Formula, Symmetry, System, Theory, Remark, Result, observed
Pa2AsN2, P-3m1, -, r²SCAN, -, 6d orbital population per Pa atom (occupied states) 2.1; occupied Pa 6d band center relative to the Fermi level -4.20 eV; 5f orbital population per Pa atom (occupied states) 1.6; occupied Pa 5f band center relative to the Fermi level -2.36 eV; 4s orbital population per As atom (occupied states) 1.4; occupied As 4s band center relative to the Fermi level -10.70 eV, -
Sn2GeSi9, P3m1, "+2.4% uniaxial strain along [0001], other dimensions held", HSE, -, strain energy 7.522 meV per atom; applied uniaxial stress (σ > 0 for tension) 4.362 GPa, -
infinite-layer LaNiO2, -, -, HSE, -, calculated VBM–CBM gap 0.00 eV, -
PdSeS, P2_12_12_1, -, HSE, -, calculated VBM–CBM gap 0.52 eV, "PdSeS (alloy, Pbca): band gap 0.65 eV"
Sm2ScSi2 (samarium scandium silicide), P4/mbm, nitrogen in an interstitial position (N(i)), r²SCAN, 4f moments left out, Eb of one added N atom 3.77 eV; ΔV on adding one N atom 1.4 Å³; net spin moment change of the simulation cell after inserting one nitrogen atom -0.68 μB, -
Sm2Zn(SO4)2(TeO3)2, P-1, -, r²SCAN, -, energy spacing of the two uppermost valence bands 0.34 eV, -
CsHoCdTe3, Cmcm, Mn on Ho's site, HSE, 4f levels left out, (0/-) acceptor level above the valence band 0.41 eV; (0/-) acceptor level below the conduction band 1.78 eV, -
ZnSb2O4 (zinc antimonite), P4_2/mbc, -, the Bethe-Salpeter equation (on r2SCAN's bands), -, Eb^BSE (lowest singlet exciton) 0.488 eV; E(S1) − E(T1) 242.6 meV; oscillator strength of the first bright exciton along its strongest polarization direction 3.1 per nm³; total oscillator strength per unit volume of the lowest-energy bright exciton 1.05 per nm³; energy spacing from the lowest singlet exciton (S1) to the first nondark one 209 meV; energy of the first bright exciton relative to the lowest singlet exciton 282 meV, -
ε-indium sulphide, -, vacancy on the indium sublattice (V(In)), r2SCAN with HSE06 band edges, -, (-/3-) transition level above the valence band 1.31 eV; (-/3-) transition level below the conduction band 0.08 eV, -
SrGe7P12, R-3, -, HSE, -, calculated lowest direct bandgap 1.70 eV; calculated band gap including spin-orbit coupling 1.57 eV, -
Hf2CoN2 (hafnium cobalt nitride), I4/mmm, "(001) facet, 11.6 Å thick layer", HSE, "doubtful: the cells may be in different spin or electronic states, so their differences needn't come from the stated change", workfunction 2.51 eV, -
SrFePuO5 (strontium iron plutonium oxide), C2/c, -, r2SCAN+U, -, n-type DOS effective mass 24 m_0; effective density of states at the conduction band edge at 300 K 3e+21 cm⁻³; energy separation to the next conduction band of the same spin 0.00 eV; effective mass of holes 4.4 m_0; effective hole mass for density of states calculations 5.2 m_0; 300 K effective density of valence-band states NV 3e+20 cm⁻³, -
diindium pentatelluride(I), -, at T = 600 K, r2SCAN+rVV10, -, 100 × F_cubic/F_harmonic at classical thermal displacements 29; 4ph percentage of the scattering rate of heat-carrying modes 19; percentage of lattice thermal conductivity from wave-like tunnelling 14, -
intermetallic RhPt3Cu2, P4/mmm, -, r²SCAN, -, product of resistivity and electron mean free path along the least favourable axis 10.8 ×10⁻¹⁶ Ω m²; spin polarisation of the current 15 %, -
CaPd2O4 (calcium palladium oxide), I4_1/a, -, HSE, -, highest Pd on-site moment magnitude within atom-centered spheres 0.50 μB; highest O on-site moment magnitude within atom-centered spheres 0.20 μB, -
Ca(OH)Cl (calcium chloride hydroxide), P6_3mc, -, r²SCAN, -, atomic volume 15.9 Å3/atom, -
Zr2MnB6, Pbam, "double counting: fixed, kelvin: 600", PBEsol+DMFT at 600 K with a fixed double counting, -, relative DMFT spectral weight of the magnetic ions at the poorer gap edge (taken as 0 for no gap or a gap set by a wide band) 0.00 %; DMFT lasting moment m averaged over the Mn sites 0.40 μB, -
C9H7NO4Zn, C2/c, "vacancy on the carbon sublattice (V(C)), 8f lattice site located at 0.22, 0.28, 0.77", HSE, -, (2+/0) transition level above the valence band 1.74 eV; (2+/0) transition level below the conduction band 2.96 eV, -
wurtzite ZnO, P63mc, -, AM05, without LO-TO splitting, top zone-centre optical mode 528 cm-1, "highest zone-centre phonon 551.7 cm⁻¹ (single crystal, 10 K, inelastic neutron scattering)"
Ba3Sc2Cr2As2O5, I4/mmm, -, r²SCAN, -, elastic stiffness constant C11 145 GPa; elastic stiffness constant C12 75.1 GPa; elastic stiffness constant C13 62.6 GPa; elastic stiffness constant C33 98.4 GPa; elastic stiffness constant C44 56.3 GPa; elastic stiffness constant C66 71.5 GPa, -
Sr4Hf3SnO12 (strontium hafnium tin oxide), P-1, "aluminum on the tin site (Al(Sn)), at the allowed chemical potentials that minimize its formation energy", r2SCAN with HSE06 band edges, further charges may be stable, E_form (EF at midgap) -0.27 eV, -
P42/mnm IrO2(100) on R-3m RbPrSe2(10-14), -, -, r2SCAN+rVV10 with HSE06 band edges, this method failed a lab check: a barrier's change between two metals on one substrate; 4f levels left out, electron Schottky barrier 1.27 eV; hole Schottky barrier 1.24 eV, -
Bi3(TeO6)(BO3), P6_3, "vacancy on the bismuth sublattice (V(Bi)), at the allowed chemical potentials that minimize its formation energy", r2SCAN with HSE06 band edges, further charges may be stable, E_form (EF at midgap) 2.56 eV, -
intermetallic Nb2Fe3Co, P6_3/mmc, -, GGA-PBEsol, -, DOS within ~0.4 eV of EF 1.306 states/eV per atom; spin polarization ratio near the Fermi energy 7.37 %; highest spin magnetic moment among all atomic sites 0.963 μB, -